With HSE06, we obtain for EuAl$_3$(BO$_3$)$_4$ (europium aluminum borate) [C2] a theoretical band gap of 2.93 eV. When GeO2 (hexagonal, P3121) is measured, the size of the birefringence is 0.04. When GeO2 (phase not stated) is measured, the refractive index is 1.708 (at 589 nm, cation coordination 4, mean if anisotropic). Calculations on α-PbO2-type germanium dioxide with HSE06, of the electrons alone, at long wavelengths yield a double refraction of 0.046 and a RI of 1.981. With r²SCAN, we obtain for Ca2Rh5AlP2 [P4/mbm] an ω$_p$ of 3.33 eV, a root mean square (RMS) electron velocity on the Fermi surface of 5.08 ×10⁵ m/s, a bulk resistivity × electron mean free path of 23.4 ×10⁻¹⁶ Ω m², an ω$_p$,min of 1.87 eV, an ω$_p$,max of 5.12 eV and an electrical resistivity times electron mean free path (ρ·λ) for transport along the best axis of 10.4 ×10⁻¹⁶ Ω m². With r2SCAN+rVV10 with HSE06 band edges, we obtain for Fd$\bar{3}$m C(111) with a Pnnm InS(010) overlayer a valence band discontinuity ΔE$_v$ (positive if higher in the film) of 0.61 eV and a conduction band discontinuity ΔE$_c$ (positive if higher in the film) of -2.81 eV. With r2SCAN+SOC, we obtain for Pt$_{17}$NiNb$_9$ [Imm2] a density of electronic states g(E) within roughly 0.4 eV on either side of the Fermi level of 0.561 states/eV per atom. Calculations on Hg$_3$Cd$_3$S$_2$Se$_4$ [P3m1] with GGA-PBEsol yield a min. optical phonon freq. at Γ (imag. as negative) of 17.18 cm^-1. With r2SCAN+rVV10, we obtain for CsTlRhCl6 [P312] a m$_e$* (DOS) of 8.6 mₑ, an effective density of states for electrons at T = 300 K of 6.3e+20 per cm³, a separation between the lowest conduction band and the next one of the same spin of 1.02 eV, a hole density-of-states effective mass of 19 mₑ, an effective density of states in the valence band at 300 K of 2e+21 per cm³ and a splitting between the top valence band and the next same-spin band of 0.93 eV. Calculations on KEuSiS4 [P21] with GGA-PBE yield a site-resolved spin magnetic moment of Eu of 6.38 μB. With r2SCAN+rVV10, we obtain for PbSe$_3$ [Pnma] an interband imaginary permittivity ε″ at 0.5 eV of 3.6, an interband imaginary permittivity ε″ at 0.75 eV of 4.3, an interband imaginary permittivity ε″ at 1 eV of 7.8, an interband imaginary permittivity ε″ at 1.25 eV of 6.8, an interband imaginary permittivity ε″ at 1.5 eV of 5.8 and an interband imaginary permittivity ε″ at 2 eV of 10. Calculations on HfPTe [Immm] with r²SCAN yield a heat of formation of -0.96 eV per atom. Calculations on the (110) surface of ScCo2 [Fd-3m] (ending in Co over ScCo) with r²SCAN yield a work function Φ of 4.00 eV. With r2SCAN with HSE06 band edges, we obtain for a Pb substitutional on Bi (PbBi) in ScBi$_3$O$_6$ [R$\bar{3}$] a charge-state transition level (+/−) referenced to the VBM of 1.00 eV and a charge-state transition level (+/−) under the CBM of 2.46 eV. Calculations on TaYMgBaO$_6$ [F$\bar{4}$3m] with HSE06 yield a cell length a of 7.965 Å, a D$_{calc}$ of 6.935 g cm⁻³ and a mean nearest-neighbor separation of 2.140 Å. Calculations on ScTeH [P-6m2] with PET-OMat-S (machine-learned potential) yield a heat of formation of -0.93 eV per atom. Calculations on C$_{30}$H$_{36}$N$_2$O$_2$ [P$\bar{1}$] with r2SCAN+rVV10 yield an electron effective mass m* along a direction tilted 7° from the reciprocal axis b* of 2.1 mₑ and an electron effective mass along a direction 6° from [100] of 3.1 mₑ. Calculations on KLi4AlO4 [P21/c] with r²SCAN yield an average volume per atom of 10.9 Å³/atom. With r²SCAN, we obtain for Li$_2$SiF$_6$ (lithium hexafluorosilicate) [P321] (remark: signs depend on the cell's orientation) a r$_{11}$^el of 0.01 pm/V and a r$_{41}$^el of 0.00 pm/V. With r²SCAN, we obtain for AlSrSi$_5$O$_2$N$_7$ [P1] a wavenumber of the highest-lying longitudinal polar phonon of 1193 cm^-1. With r2SCAN with HSE06 band edges, we obtain for H in an interstitial position (H$_{i}$) in monoclinic scandium oxide (optimal growth conditions for forming the defect) a formation energy with the Fermi level at midgap of 1.01 eV. With r2SCAN+rVV10, we obtain for CeSr$_2$LiTe$_4$ [P2/m] a heat of formation of -1.75 eV per atom. With r2SCAN+rVV10, we obtain for Pd$_2$FeTe$_6$ [C2/m] a density of states at the Fermi energy of 0.50 per eV per atom. Calculations on AlAg$_2$MgSr [I$\bar{4}$m2] with r²SCAN yield an optical dielectric constant (real part, 633 nm) of -18 and an ε″(633 nm) of 8.4. With r2SCAN+rVV10, we obtain for amorphous Y$_{0.71}$Si$_{0.29}$O$_x$ (remark: a learned potential made the glass; this method failed its lab check; its conductivities tend to be low) a κ$_{AF}$ at 600 K of 0.927 W/(m K). In the lab, Zn3P2S8 (P-4n2) shows a band gap of 3.12 eV (optical). With PBE0, we obtain for Zn$_3$P$_2$S$_8$ [P$\bar{4}$n2] (based on the r2SCAN crystal structure) a theoretical band gap of 4.19 eV.